Simulation summary

Experiment gives Tl2TeBr6 (P4/mnc) an optical gap of 2.06 eV (optical). Calculations on Tl₂TeBr₆ (space group P4/mnc) with DFT-r2SCAN yield a r2SCAN band gap without spin-orbit coupling of 2.23 eV.
Calculations on TiTaSbO6 (space group P-31c) with DFT-r2SCAN yield a r2SCAN band gap without spin-orbit coupling of 1.11 eV.